First-principles data

SrLuAgSe₃ (C2/m, monoclinic)
functional: optB88-vdW
remark: doubtful: it includes the strain energy of another functional's geometry
formation energy: -1.53 eV per atom

CaLaMg (P4/nmm, tetragonal)
functional: r2SCAN
ħω_p: 3.06 eV
root mean square (RMS) electron velocity on the Fermi surface: 3.93 ×10⁵ m/s
product of electrical resistivity ρ and carrier mean free path λ: 22.2 ×10⁻¹⁶ Ω m²
min. plasma freq.: 3.04 eV
maximum plasma frequency: 3.08 eV
ρ × λ (best axis): 22.1 ×10⁻¹⁶ Ω m²

Y₂PtCuAl₄ (Amm2, orthorhombic)
functional: r2SCAN
first-neighbor distance r(Cu–Al): 2.52 Å
first-neighbor distance r(Pt–Al): 2.56 Å
first-neighbor distance r(Y–Cu): 2.87 Å
first-neighbor distance r(Y–Pt): 2.89 Å

K₂B₁₂H₁₂ (potassium dodecahydrododecaborate) (Fm3̄, cubic)
functional: r2SCAN
K_0: 13 GPa

MgCo (P4/mmm)
functional: PET-OMat-S (machine-learned potential)
average volume per atom: 14.2 Å3/atom
lab value: MgCo (Fd-3m): volume = 15.57 Å³/atom (diffraction)

Y₂PdAg (Fm3̄m, cubic)
functional: optB88-vdW
remark: doubtful: it includes the strain energy of another functional's geometry
formation energy: -0.66 eV per atom

SrIr₂SnSb (P4/nmm, tetragonal)
functional: r2SCAN
ρλ along the worst axis: 44.3 ×10⁻¹⁶ Ω m²

junction between In₀.₃₇₅Ga₀.₆₂₅As and GaAs, pseudomorphic on GaAs(001)
functional: HSE06 + spin-orbit coupling
conduction band step from the first layer to the second layer: 0.328 eV
valence band step from the second layer to the first layer: 0.154 eV
calculated band gap of the first layer: 0.823 eV
calculated band gap of the second layer: 1.304 eV

cubic CaZrF6 (Fm-3m)
functional: PET-MAD-S 1.6 (machine-learned potential)
average volume per atom: 19.4 Å3/atom

TaFeP (Pnma, orthorhombic), (001) face, Fe termination above P
functional: r2SCAN
workfunction: 4.25 eV

TiO₂(100) [P4₂/mnm] on rhombohedral LiTaO₃(112̄0)
functional: r2SCAN+rVV10 with HSE06 band edges
valence band step from the substrate to the film: 1.02 eV
conduction band step from the substrate to the film: -0.854 eV

Ba₃ScSb₃ (P2₁/c, monoclinic)
functional: r2SCAN+rVV10
electron effective mass m*: 1.70 m_0